When face-centered tetragonal indium metal is calculated with PBEsol, the mean density of states in a window of roughly ±0.2 eV centred on EF is 0.448 states/eV per atom, the average band velocity magnitude at EF is 15.11 10⁵ m/s, the direction-averaged Drude plasma frequency is 10.73 eV, the in-plane Drude plasma frequency is 10.90 eV, the bare c-axis plasma frequency ωp,c is 10.37 eV and the (ρλ)_avg over directions is 6.942 10⁻¹⁶ Ω m². Experiment gives In (I4/mmm) a plasma energy of 10.9 eV (unrestricted Drude plus two-Lorentz fit).

When sodium magnesium orthophosphate in Pnma is calculated with r2SCAN+rVV10, the minimum optical phonon frequency at q = 0 is 84 cm^-1 and the top of the phonon spectrum at Γ with the LO–TO correction applied is 1176 cm^-1.